Calculations on In4S4TeSe (space group No. 44) with PBEsol yield a lowest Γ-point phonon frequency excluding acoustic modes (imaginary reported as negative) of 32.73 cm⁻¹, a relative permittivity ε_r (electronic contribution, averaged over directions) of 5.633 and an isotropically averaged refractive index n(λ → ∞) of 2.373.
With r²SCAN+rVV10 shifted to the HSE06 gap, we obtain for AuBaSbSe3 (space group No. 11) a calculated onset energy in excess of the band gap E_g of 0.17 eV, a threshold energy for direct absorption of 10 per micrometer of 2.21 eV, an absorption coefficient at 589 nm from direct transitions of 6.6 per μm and a limiting efficiency of a 0.5-micrometre-thick solar cell based on the direct absorption spectrum of 23.3 %.
With r2SCAN, we obtain for Ca2MgPd2 (space group Immm) a bulk modulus of 59 GPa.
Calculations on Ce5Sn3 intermetallic (space group No. 140) with r2SCAN yield a mean Bader atomic volume of cerium of 26.4 Å3 and a mean Bader atomic volume of tin of 39.3 Å3.
With r2SCAN, we obtain for a neutral vacancy on the S sublattice in lanthanum cobalt aluminum sulfide (La3CoAlS7) (space group No. 173) (6c site (0.1, 0.58, 0.28), under S-rich conditions) a defect formation energy without geometry optimisation of 3.68 eV.
Calculations on a (0001)-oriented surface of barium manganese arsenide (BaMn3As3) (space group No. 176) (8.2 Å thick) with PBEsol yield a mean NN distance of 2.459 Å, a distance between the top and bottom atomic planes of the slab of 6.339 Å and a minimum interatomic distance of 2.246 Å.
Calculations on CaFeVP4O14 (space group No. 1) with r²SCAN+U shifted to the HSE06 gap yield a threshold energy for direct absorption of 1 per micrometer of 2.83 eV, a calculated onset energy in excess of the band gap E_g of 0.05 eV, a threshold energy for direct absorption of 10 per micrometer of 4.61 eV, an absorption coefficient at 589 nm from direct transitions of 0.00 per μm and a limiting efficiency of a 0.5-micrometre-thick solar cell based on the direct absorption spectrum of 4.5 %.
With PBEsol, we obtain for titanium tantalum silicide (Ti2TaSi6) (space group No. 21) a N(E) within ~0.2 eV of E_F of 0.298 states/eV per atom, a G_H of 140.9 GPa, a modulus of elasticity (Hill average) of 331.0 GPa, an isotropic Poisson ratio (VRH) of 0.174, an isotropic aggregate V_P of 7.795 km/s and a v_t (polycrystal) of 4.896 km/s.
With r²SCAN+rVV10, we obtain for La2SiO5(100) covered by Au(111) (remark: this method failed a lab check: a work of adhesion's change between two substrates) an ideal work of separation of 0.79 J m⁻², an adhesion work (no more than twice the surface energy of the metal) of 0.79 J m⁻² and a Young contact angle θ_Y of 111 °.
Calculations on Sr2Ir2Al intermetallic (space group No. 71) with r2SCAN yield an interband ε_2 at 3 eV of 11 and an interband ε_2 at 5 eV of 4.8.
Calculations on Y3AgSn3 intermetallic (space group No. 12) with r2SCAN yield a g(E_F) of 0.49 per eV per atom.
With HSE06, we obtain for a neutral O vacancy in CsAlO2 (space group Fd-3m) (O-rich) a formation energy E_f of 6.43 eV.
With r2SCAN, we obtain for CaGeS3O12 (space group No. 161) a mean Bader atomic volume of calcium of 12.7 Å3, a mean Bader atomic volume of germanium of 6.1 Å3, a mean Bader atomic volume of sulfur of 3.4 Å3 and a mean Bader atomic volume of oxygen of 15.1 Å3.
With r2SCAN, we obtain for Ba2Ni3As4 (space group Fmmm) a C11 of 95.9 GPa, a C12 of 38.0 GPa, a C13 of 23.4 GPa, a C22 of 96.4 GPa, a C23 of 26.9 GPa and a C33 of 48.2 GPa.
With r2SCAN, we obtain for a sheet of SnCl2 (space group C2/m) (2 layers) (remark: doubtful: the cells may differ in a second way, such as a distortion that only some of them made, so their differences needn't come from the stated change) a surface ionization potential of 6.50 eV. Experiment gives SnCl2 (Pnma) a surface ionisation energy of 6.6 eV (film, UPS).
With r2SCAN, we obtain for Sc3MnRh4 intermetallic (space group No. 123) an interband ε_2 at 3 eV of 8.8 and an interband ε_2 at 5 eV of 13.